Computed values

Calculations on B11 TiAg in P4/nmm (+2.4% shear strain between [100] and [001]) with DFT-r2SCAN yield a theoretical band gap of 0.0 eV.
Calculations on BaAl<sub>4</sub>Se<sub>7</sub> in Pc (structure relaxed with r2SCAN+rVV10) with G0W0@HSE06 yield a theoretical least direct gap of 4.30 eV.
Calculations on K<sub>2</sub>PbCd<sub>2</sub>Te<sub>4</sub> in C2/m (uniaxial [100] strain of +1%) with DFT (LDA) yield a theoretical band gap of 1.0 eV.
Measurements on Mg2PN3 (Cmc21) find a band gap of 5.0 eV (powder, diffuse reflectance). With PBEsol+D3, we obtain for wurtzite-derived Mg<sub>2</sub>PN<sub>3</sub> a theoretical band gap of 3.6 eV.
Calculations on V on Ge's site in Be2Ge2AsP3 in C2 with r2SCAN with HSE06 band edges yield a unpaired electrons (charge 0) of 1 and a unpaired electrons (charge -1) of 2.
Calculations on Au<sub>4</sub>ZnCdSi<sub>2</sub>Se<sub>8</sub> in Pm with DFT-PBEsol yield a volume of 24 Å³ per atom.
With r2SCAN+U, we obtain for Cr<sub>2</sub>Ta<sub>2</sub>O<sub>11</sub> in P2<sub>1</sub>/m a shear modulus of 26 GPa and a Young's modulus of 63 GPa.
With PBEsol+DMFT at 600 K with a fixed double counting, we obtain for orthorhombic MnCoSi (double counting: fixed, bands: pbesol, kelvin: 600) a magnetic ions' share of the states at the poorer edge of the gap by DMFT, taken as 0 if there is no gap or a wide band sets it of 0.00 %.
With r2SCAN with HSE06 band edges, we obtain for C on the O site (C<sub>O</sub>) in β-trilithium phosphate (Wyckoff 4b, (x, y, z) = (0.21, 0.69, 0.4)) a transition level above valence band (-1/-2) of 6.41 eV and a transition level below conduction band (-1/-2) of 1.60 eV.
With DFT-r2SCAN, we obtain for Ca<sub>2</sub>Rh<sub>2</sub>InSn<sub>3</sub> in Cm a states at Fermi level with spin-orbit coupling of 0.39 per eV per atom.
With r2SCAN with HSE06 band edges, we obtain for an O interstitial (O<sub>i</sub>) in Mg<sub>2</sub>Pt<sub>3</sub>O<sub>8</sub> in C2/m (Δμ from equilibrium with the host's decomposition products) (remark: further charges may be stable) a formation energy with Fermi level at valence band top (charge 0) of 2.10 eV, a formation energy with Fermi level at valence band top (charge -1) of 5.06 eV and a formation energy with Fermi level at valence band top (charge -2) of 8.15 eV.
Calculations on TaMo<sub>3</sub>Te<sub>8</sub> in Imm2 with rev-vdW-DF2 yield a density of states within about 0.4 eV of the Fermi level of 0.390 states/eV per atom.
Calculations on NiPdPt in Cmcm with DFT-r2SCAN yield a density of 14.4 g/cm³.
With DFT-r2SCAN, we obtain for Y<sub>5</sub>RuZn<sub>4</sub> in P4/mmm an energy of formation of -0.4 eV per atom.
With r2SCAN with HSE06 band edges, we obtain for an I-on-O antisite defect (I<sub>O</sub>) in Ra<sub>2</sub>B<sub>5</sub>O<sub>9</sub>I in Pnn2 (4c site at fractional coordinates (0.06, 0.28, 0.42), growth optimized for forming this defect) a formation energy with Fermi level at valence band top (charge +1) of 0.01 eV, a formation energy with Fermi level at valence band top (charge 0) of 3.96 eV and a formation energy with Fermi level at valence band top (charge -1) of 8.57 eV.
Calculations on Cr<sub>3</sub>Al in Immm with DFT-r2SCAN yield a field gradient Vzz (Al) of -0.60 ×10²¹ V/m², a field gradient's asymmetry (Al) of 0.97, a quadrupole coupling size (Al) of 2.12 MHz and a highest NQR line (Al) of 0.563 MHz.
With MACE-MPA-0 (machine-learned potential), we obtain for SnGe<sub>2</sub>O<sub>6</sub> in P-31m a volume of 11 Å³ per atom.
Calculations on lanarkite-type Pb<sub>2</sub>O(SeO<sub>4</sub>) with GW (G0W0@r2SCAN) yield a theoretical least direct gap of 4.82 eV, a quasiparticle weight at valence top of 0.78, a quasiparticle weight at conduction bottom of 0.83, a theoretical band gap with spin-orbit coupling of 4.43 eV and a theoretical least direct gap with spin-orbit coupling of 4.74 eV.
Calculations on HfTaGe in I4/mmm with PET-OMat-S (machine-learned potential) (remark: without LO-TO splitting) yield a top optical phonon of 228 cm⁻¹.
Calculations on K2NiF4-type K<sub>2</sub>FeF<sub>4</sub> with r2SCAN+U (remark: without LO-TO splitting) yield a top optical phonon of 425 cm⁻¹.
With r2SCAN+rVV10 with HSE06 band edges, we obtain for potassium peroxide (111) covered by niobium(111) (remark: this method failed a lab check: a barrier's change between two metals on one substrate) an electron barrier of 2.62 eV and a hole barrier of 1.62 eV.
With DFT-HSE06, we obtain for Li<sub>2</sub>GeSe<sub>3</sub> in Imm2 ((001) plane strained biaxially by +1%) a volume of 24 Å³ per atom.
Calculations on holes in ordered Mg<sub>0.25</sub>Zn<sub>0.75</sub>Se in I-42m with r2SCAN + SOC yield a highest power factor over relaxation time (300 K) of 7.6 ×10¹⁰ W/(m K² s), a highest power factor over relaxation time (600 K) of 27 ×10¹⁰ W/(m K² s) and a highest power factor over relaxation time (900 K) of 53 ×10¹⁰ W/(m K² s).
With r2SCAN+rVV10, we obtain for C<sub>22</sub>H<sub>32</sub>NiO<sub>4</sub>P<sub>2</sub>S<sub>4</sub> in P-1 an electron mass (at 5° from [110]) of 22 m_e.